DFT results

- BaSn2O3 (Pca21, no. 29): r2SCAN+rVV10 volume per atom 19.6 Å^3/atom
- SrRhIrGa2 (I-4m2), 193Ir Mössbauer spectrum: DFT-r2SCAN Ir isomer shift δ (vs. Ir metal) -0.14 mm/s
- GdCu4In (F-43m, no. 216): DFT-r2SCAN EFG asymmetry parameter η at the In site 0.29, magnitude of CQ(In) 2.14 MHz, highest-frequency In NQR line 0.355 MHz
- Li3Y3W2O12 (Ia-3d, no. 230): DFT-r2SCAN mass density 6.21 g cm⁻³, formation energy with respect to competing phases 10 meV per atom, atomisation energy per atom 6.36 eV per atom
- SbTe5 (P2/m, no. 10), point defect Sn_Sb, 1/4 substitution: DFT (LDA) DOS within ~0.4 eV of EF 0.451 states/eV per atom
- ZnSnP2O7 (P-1, no. 2): DFT-r2SCAN bulk modulus B 31 GPa
- Sr4TlSb3O (I4/mcm, no. 140): r2SCAN+rVV10 Sr 4d projected DOS at the Fermi level (states/eV per Sr atom) 0.099, Tl 6s projected DOS at the Fermi level (states/eV per Tl atom) 0.044, Tl 6p projected DOS at the Fermi level (states/eV per Tl atom) 0.26, Sb 5s projected DOS at the Fermi level (states/eV per Sb atom) 0.021, Sb 5p projected DOS at the Fermi level (states/eV per Sb atom) 0.18, O 2p projected DOS at the Fermi level (states/eV per O atom) 0.007
- CaSn5Te6 (C2/m): r2SCAN+rVV10 shifted to the HSE06 gap computed absorption onset relative to the band gap 0.24 eV, direct-transition absorption onset at α = 10 × 10⁴ cm⁻¹ 1.08 eV, absorption coefficient at 589 nm from direct transitions 100 per μm, ideal solar cell efficiency η (thickness L = 0.5 μm, direct absorption) 18.0 %
- Cs2AuI4 (P4/mmm, no. 123): r2SCAN+rVV10 volume per atom 49.2 Å^3/atom
- MgZrTiO5 (Cmc21, no. 36), at 4 gigapascals: DFT-PBEsol volume per atom 12.0 Å^3/atom
- KFeSe2 (C2/c, no. 15), temp. 300 K: r2SCAN+rVV10 phonon thermal conductivity in the a direction inside one 100 nm grain 0.82 W m⁻¹ K⁻¹, lattice thermal conductivity κL of an individual 100 nm crystallite along the b axis 0.51 W m⁻¹ K⁻¹, single-grain lattice thermal conductivity κl (c axis, 100 nm grain) 2.0 W m⁻¹ K⁻¹
- cubic double perovskite Ba2YNbO6: DFT-r2SCAN bulk modulus B 148 GPa
- FePtRhGe (F-43m, no. 216): PBEsol+DMFT largest persistent d-electron local moment in the paramagnet 2.682 Bohr magnetons, max. instantaneous d moment 2.824 Bohr magnetons
- Pt2AuGa2 (P4/mbm, no. 127): DFT-r2SCAN ħω_p 5.55 eV, square root of the mean-square Fermi velocity 9.48 ×10⁵ m/s, ρλ 16.8 ×10⁻¹⁶ Ω m², lowest Drude plasma frequency 4.85 eV, maximum plasma energy ħω_p 5.87 eV, electrical resistivity times electron mean free path (ρ·λ) for transport along the best axis 15.4 ×10⁻¹⁶ Ω m²
- Fm-3m Al(100) on P4/nmm CaHBr(001): r2SCAN+rVV10 (remark: this method failed a lab check: work of separation) work of separation 0.218 J/m2
- MgInSi (P-1, no. 2): DFT-r2SCAN mass density 4.21 g cm⁻³, formation energy with respect to competing phases 56 meV per atom
- Sr3Sn2S7 (Pbam, no. 55): DFT-r2SCAN energy above the convex hull 19 meV per atom, atomisation energy per atom 4.20 eV per atom, mass density 4.05 g cm⁻³, formation energy per atom including spin-orbit coupling -1.480 eV per atom [lab value: Sr3Sn2S7 (orthorhombic, Cmc21): density = 4.31 g/cm³ (X-ray density)]
- C3H3NO2S2 (P21/c): r2SCAN+rVV10 energy above the convex hull 550 meV per atom, atomisation energy per atom 4.27 eV per atom, mass density 1.92 g cm⁻³
- InHOSe (P21/m, no. 11), with the lattice vectors of LuHOSe: DFT-r2SCAN mean nearest-neighbor separation 1.732 Å, average nearest-neighbor distance at the 3-coordinate In site 2.325 Å
- Li4Tl3Pb (I4/mmm, no. 139): DFT-r2SCAN Tl 6s projected DOS at the Fermi level (states/eV per Tl atom) 0.081, Tl 6p projected DOS at the Fermi level (states/eV per Tl atom) 0.48, Pb 6s projected DOS at the Fermi level (states/eV per Pb atom) 0.050, Pb 6p projected DOS at the Fermi level (states/eV per Pb atom) 0.52
- C8H7CuO2S (Pc, no. 7): r2SCAN+rVV10 mean Cu Bader volume 16.1 Å3, mean H Bader volume 6.0 Å3, mean C Bader volume 9.5 Å3, mean O Bader volume 16.1 Å3, mean S Bader volume 21.1 Å3
- ZrCuAl (Imma, no. 74): DFT-PBEsol computed E_gap 0.00 eV
- Ag2GeO3 (Cmc21, no. 36): DFT-r2SCAN E_form -0.95 eV per atom
- Cd4TeSeS2 (I-4): DFT-HSE06 computed smallest valence-to-conduction band separation at the same k-point 1.68 eV, computed band-gap energy (incl. SOC) 1.55 eV
- InGa3S2Te4 (P1, no. 1): DFT-PBEsol harmonic mean of the directional hole effective masses 0.352 mₑ, polycrystalline shear modulus in the Voigt-Reuss-Hill approximation 16.16 GPa, VRH Young's modulus 39.92 GPa, highest Γ-point phonon frequency of the simulation cell 362.1 cm-1, ΔE_mix vs. Cc Ga2STe2 and Cc In2STe2 2.226 meV per atom, Poisson's ratio from the Hill-averaged bulk and shear moduli 0.235
- Ba2Ag5Al4Ge (Amm2): DFT-r2SCAN average Bader charge of Ba 1.26 e, average Bader charge of Ag -1.12 e, average Bader charge of Al 1.06 e, average Bader charge of Ge -1.18 e
- Li3NbO4 (P2/c, no. 13), point defect W_Nb: DFT-HSE06 charge-state transition level (+/0) referenced to the VBM 4.21 eV, charge-state transition level (+/0) under the CBM 1.27 eV
- NaIn (Fd-3m, no. 227): HSE06 with spin–orbit coupling intrinsic Seebeck coefficient at 300 K with DOS scattering 4 μV K⁻¹, intrinsic Seebeck coefficient at 600 K with DOS scattering 10 μV K⁻¹, intrinsic Seebeck coefficient at 900 K with DOS scattering 12 μV K⁻¹
- La3SbBiAs (C2/c, no. 15), at 2 gigapascals: DFT-PBEsol volume per atom 31.4 Å^3/atom
- SrMgAu2Si2 (P-3m1): r2SCAN+SOC DOS within ~0.2 eV of EF 0.339 states/eV per atom
- CdSiSb2 (I-42d, no. 122), point defect Sb_Cd, at the allowed chemical potentials that minimize its formation energy: r2SCAN+rVV10 with HSE06 band edges (remark: further charges may be stable) midgap formation energy 1.71 eV
- TaAs (I41md, no. 109), uniaxial [001] strain of +1.5%: DFT-PBEsol (remark: without LO-TO splitting) ω_max(Γ) 257 cm-1 [lab value: unstrained TaAs (non-centrosymmetric body-centred tetragonal, I41md): highest zone-centre phonon = 260.9 cm⁻¹ (single crystal, 300 K, polarized Raman scattering)]